{"formula": "hexagonal chromium disilicide (CrSi2)", "measured": "standard entropy 58.6 J/(mol K) (298 K)", "xc": "r2SCAN meta-GGA", "S_298.15 [J/(mol K)]": 50.64}
{"formula": "A15 V₃Sn", "xc": "PBEsol+DMFT", "electronic specific heat coefficient [mJ/(mol K²)]": 20.848}
{"formula": "triclinic C₁₀H₁₂Br₂CuN₄O₂", "sg": "P-1, #2", "case": "at 2 GPa", "xc": "PBEsol+DMFT", "electronic specific heat coefficient [mJ/(mol K²)]": 17.86}
{"formula": "tetragonal In1 Mg5 Ni1", "sg": "P4/mmm, #123", "xc": "PBEsol+DMFT", "electronic specific heat coefficient [mJ/(mol K²)]": 5.999}
{"formula": "Ag2ZnVTe4", "sg": "I-4", "xc": "PBEsol+DMFT", "electronic specific heat coefficient [mJ/(mol K²)]": 37.840}
{"formula": "amorphous Fe66W15B10C9", "xc": "r2SCAN meta-GGA", "remark": "a learned potential made the glass", "lattice vibrational entropy at 300 K [k_B per atom]": 3.22, "zero-point energy [meV per atom]": 46.1}
{"formula": "cubic As7 Co16 Zr6", "sg": "Fm-3m, #225", "xc": "a learned potential, quasi-harmonic to first order, at constant pressure, without any electrons' part, on a structure that the potential relaxed and DFT didn't", "constant-pressure heat capacity at 300 K from a machine-learning potential [J/(mol K)]": 682}
{"formula": "L12 Ni3Sn", "sg": "Pm-3m", "measured": "Ni3Sn (P63/mmc): Sommerfeld coefficient 9 mJ/(mol K²) (from the heat capacity, on a polycrystal)", "xc": "PBEsol+DMFT", "electronic specific heat coefficient [mJ/(mol K²)]": 9.112}
{"formula": "cubic double perovskite strontium aluminum niobate (Sr2AlNbO6)", "xc": "r2SCAN meta-GGA", "vibrational entropy at 50 K [J/(mol K)]": 11, "vibrational entropy at 100 K [J/(mol K)]": 48, "vibrational entropy at 200 K [J/(mol K)]": 130, "vibrational entropy at 298 K [J/(mol K)]": 199, "vibrational entropy at 600 K [J/(mol K)]": 349, "vibrational entropy at 1000 K [J/(mol K)]": 471}
{"formula": "NbFe2B", "sg": "Cmcm", "xc": "r2SCAN meta-GGA", "convex hull distance ΔE_hull [meV per atom]": 111, "E_coh per atom [eV/atom]": 5.80, "N(EF) [per eV per atom]": 0.62, "band-structure Sommerfeld coefficient γ_band [mJ/(mol K²)]": 5.84, "theoretical density [g cm⁻³]": 7.98}
{"formula": "orthorhombic ordered Hf₀.₂₅Zr₀.₂₅Ti₀.₅N", "sg": "Cmmm, #65", "xc": "PBEsol+DMFT", "electronic specific heat coefficient [mJ/(mol K²)]": 2.422}
{"formula": "orthorhombic Al1 Cr2 Fe1", "sg": "Pmmm, #47", "case": "+2.4% biaxial strain in the (001) plane, other dimensions held", "xc": "PBEsol+DMFT", "electronic specific heat coefficient [mJ/(mol K²)]": 21.564}
{"formula": "orthorhombic ordered Ba₀.₅Ca₀.₅Sn", "sg": "Cmcm, #63", "xc": "r2SCAN meta-GGA", "convex hull distance ΔE_hull [meV per atom]": 35, "E_coh per atom [eV/atom]": 3.42, "N(EF) [per eV per atom]": 0.32, "band-structure Sommerfeld coefficient γ_band [mJ/(mol K²)]": 1.48, "theoretical density [g cm⁻³]": 5.03, "formation energy with SOC [eV/atom]": -0.765}
{"formula": "monoclinic Hf2 Ni1 Si2", "sg": "C2/m, #12", "xc": "r2SCAN meta-GGA", "convex hull distance ΔE_hull [meV per atom]": 0.0, "E_coh per atom [eV/atom]": 6.24, "N(EF) [per eV per atom]": 0.56, "band-structure Sommerfeld coefficient γ_band [mJ/(mol K²)]": 6.55, "theoretical density [g cm⁻³]": 10.14, "formation energy with SOC [eV/atom]": -0.899}
{"formula": "orthorhombic B7 Be1 Dy2 Mn2", "sg": "Pmc2₁, #26", "xc": "r²SCAN, harmonic", "ratio of upper to lower edge energy of the lowest-energy phonon gap with the r2SCAN meta-GGA (taken as 1 if gapless)": 1.05, "zero-point energy (r2SCAN) [meV per atom]": 86.4, "DFT (r2SCAN) vibrational entropy at T = 298 K [J/(mol K)]": 168}
{"formula": "Nb3WSe2S6", "sg": "Imm2", "xc": "r²SCAN+rVV10", "convex hull distance ΔE_hull [meV per atom]": 29, "E_coh per atom [eV/atom]": 5.46, "N(EF) [per eV per atom]": 0.30, "band-structure Sommerfeld coefficient γ_band [mJ/(mol K²)]": 8.6, "theoretical density [g cm⁻³]": 5.67, "formation energy with SOC [eV/atom]": -1.069}
{"formula": "monoclinic Cl1 H6 N2 Tl1", "sg": "C2/c, #15", "xc": "r²SCAN+rVV10", "vibrational entropy at 50 K [J/(mol K)]": 44, "vibrational entropy at 100 K [J/(mol K)]": 91, "vibrational entropy at 200 K [J/(mol K)]": 162, "vibrational entropy at 298 K [J/(mol K)]": 213, "vibrational entropy at 600 K [J/(mol K)]": 318, "vibrational entropy at 1000 K [J/(mol K)]": 409}
{"formula": "monoclinic Co1 Ni5 Rh4", "sg": "C2/m, #12", "xc": "r2SCAN meta-GGA", "convex hull distance ΔE_hull [meV per atom]": 21, "E_coh per atom [eV/atom]": 4.96, "N(EF) [per eV per atom]": 0.87, "band-structure Sommerfeld coefficient γ_band [mJ/(mol K²)]": 20.5, "theoretical density [g cm⁻³]": 10.46}
{"formula": "Ho3AlC", "sg": "Pm-3m", "xc": "r2SCAN meta-GGA", "convex hull distance ΔE_hull [meV per atom]": 0.0, "N(EF) [per eV per atom]": 0.10, "band-structure Sommerfeld coefficient γ_band [mJ/(mol K²)]": 1.20, "theoretical density [g cm⁻³]": 7.82}
{"formula": "Ag₃Sn with 4/18 substitution of Ag atoms by Fe and 1/6 substitution of Sn atoms by Bi", "xc": "r2SCAN meta-GGA", "remark": "it fails the test of stability", "relative formation volume [%]": -5.45, "ΔfH [eV/atom]": 0.122, "ΔE vs. competing phases [eV/atom]": 0.13}
{"formula": "monoclinic Hg1 I4 Nb1", "sg": "C2/m, #12", "xc": "PBEsol+DMFT", "electronic specific heat coefficient [mJ/(mol K²)]": 14.208}
{"formula": "RhPd3Sb2", "sg": "Ibam", "xc": "r2SCAN meta-GGA", "convex hull distance ΔE_hull [meV per atom]": 38, "E_coh per atom [eV/atom]": 4.23, "N(EF) [per eV per atom]": 0.43, "band-structure Sommerfeld coefficient γ_band [mJ/(mol K²)]": 6.12, "theoretical density [g cm⁻³]": 10.38, "formation energy with SOC [eV/atom]": -0.419}
{"formula": "cubic Cr1 Nb2 Ru1", "sg": "Fm-3m, #225", "xc": "DFT (PBEsol)", "frequency of the lowest Γ-point optical mode (negative values denote imaginary frequencies) [cm-1]": 208.9, "direction-averaged CLTE at 300 K [×10⁻⁶ K⁻¹]": 5.869, "Grüneisen coefficient at a temperature of 300 K": 1.662, "Cp (300 K) [J/(mol K)]": 94.32, "S_298.15 [J/(mol K)]": 113.08}
{"formula": "monoclinic La7 Pd1 Rh4", "sg": "Cm, #8", "xc": "r2SCAN meta-GGA", "convex hull distance ΔE_hull [meV per atom]": 34, "E_coh per atom [eV/atom]": 5.14, "N(EF) [per eV per atom]": 0.70, "band-structure Sommerfeld coefficient γ_band [mJ/(mol K²)]": 19.8, "theoretical density [g cm⁻³]": 7.32}